Simulation summary

crystal; space group; system; theory; remark; result; measured
NaVBr6; F-43m; -; r²SCAN; -; calculated direct band gap 0.359 eV; -
Al2In3P3As2; R3m, #160; at a pressure of 1.5 GPa; HSE06; -; calculated direct band gap 1.559 eV; -
ordered In0.625Ga0.375Se; Pm, #6; lattice parameters set to In5Ga3S8 values; SCAN; -; calculated direct band gap 1.414 eV; -
GaFeO4; I41md, #109; -0.8% equibiaxial strain in (001); HSE12s; doubtful: the gap is so narrow that the bands may be crossed or inverted; calculated direct band gap 0.765 eV; -
tetragonal tungstia; P4/nmm, #129; under +2.25% shear between [100] and [001]; r²SCAN50; -; calculated direct band gap 4.726 eV; unstrained WO3 (P21/c): smallest direct gap 3.5 eV (direct optical gap, photoelectrochemical)
strontium fluorotitanate (SrTiF6); Fm-3m, #225; -; HSE12; -; calculated direct band gap 7.820 eV; -
ordered Sn0.5Ge0.5; P21, #4; -; SCAN; doubtful: the gap is so narrow that the bands may be crossed or inverted; calculated direct band gap 0.189 eV; -
Sr5Sb2OTe; P4/mmm, #123; -; DD-RSH-CAM+SOC; -; calculated direct band gap 1.524 eV; -
ordered In0.5Al0.5Sb; R3m, #160; +1.5% equibiaxial strain in (0001); PBEsol+D3; -; calculated direct band gap 0.248 eV; -
ordered Ga0.4Al0.6N; C2/m, #12; -; MS1; -; calculated direct band gap 3.227 eV; Ga0.4Al0.6N (alloy, wurtzite, P63mc): band gap 4.72 eV (film, 295 K, optical transmission)
AgBaSeF; P4/nmm, #129; uniaxial ε_[100] = +3%, ε⊥ = 0; HSE06; -; "calculated direct band gap 2.086 eV; ΔE vs. the undeformed cell 5.660 meV/atom; longitudinal stress in uniaxial tension (+) or compression (−) 2.594 GPa"; -
Mg2CuInSe4; I-42m; -; HSE06; -; calculated direct band gap 1.873 eV; -